Calculated properties

Formula, Space group, System, Method, Remark, Computed E_gap [eV], expt.
rhombohedral Sr2ScIn3O8, R-3m, in the unit cell of Sr2In3GaO8, DD-r²SCANH, -, 4.88, -
Ag16Hg7FeSn8Se32, Cm, -, DFT-HSE06, -, 0.50, -
orthorhombic Ir3Co, Imm2, magnetic moments in a 120° spiral, DFT-HSE06, -, 0.00, -
cubic Na3Al2V3O12, Ia-3d, -, DD-r²SCANH, -, 6.29, -
SrSnS2, R-3m, on the lattice of SrPbS2, GW (G₀W₀@PBE), -, 2.01, -
rhombohedral FrTcF6, R-3m, -, DFT-r2SCAN, -, 0.33, -
NiMn2Ti3(PO4)6, R3, -, r²SCAN+U, -, 2.53, -
rhombohedral Ca2HfBiO6, R3, +3% uniaxial deformation along [1-100], WC, -, 0.00, -
CaRh3Sn2, P6mm, -, DFT-HSE06, -, 0.00, -
monoclinic CaNi(SO4)2, C2/m, -, DFT-HSE06, -, 5.63, -
orthorhombic C8H14I2N2, Cmce, -, DFT-HSE06, -, 1.73, -
Ge2Te3, C2/m, -, DFT-HSE06, -, 1.15, -
rhombohedral Zr5W2, R-3m, -, DFT-r2SCAN, -, 0.00, -
Ag2MgZrO4, P2/m, -, DFT-HSE06, -, 3.13, -
monoclinic C13H13F3O3S, Cc, -, r²SCAN+rVV10, -, 4.05, -
orthorhombic chromium sulfide bromide, Pmmn, -, DFT-HSE06, -, 1.78, "optical gap = 1.34 eV (295 K, exciton resonance from polarised reflectance)"
monoclinic Ba7Sr5W4N16, P2_1, -, DFT-HSE06, -, 3.22, -
orthorhombic calcium erbium sulfide, Pnma, -, DFT-HSE06, 4f levels left out, 2.43, -
hexagonal gallium selenide, P-6m2, -, DD-RSH-CAM with spin-orbit coupling, -, 2.18, "band gap = 2.03 eV (300 K, quoted from Bube 1960)"
calcite-type VBO3, R-3c, on the r2SCAN+U structure, HISS, -, 4.37, -
monoclinic Zn2Ti5O12, C2/m, -, DFT-HSE06, -, 4.11, -
cubic Mg3HgS4, P-43m, -, DFT-HSE06, -, 2.98, -
tetragonal K2SnI6, P4/mnc, -, HSE03, -, 1.24, -
GdMo2SbO9, C2/c, -, DFT-HSE06, -, 4.23, -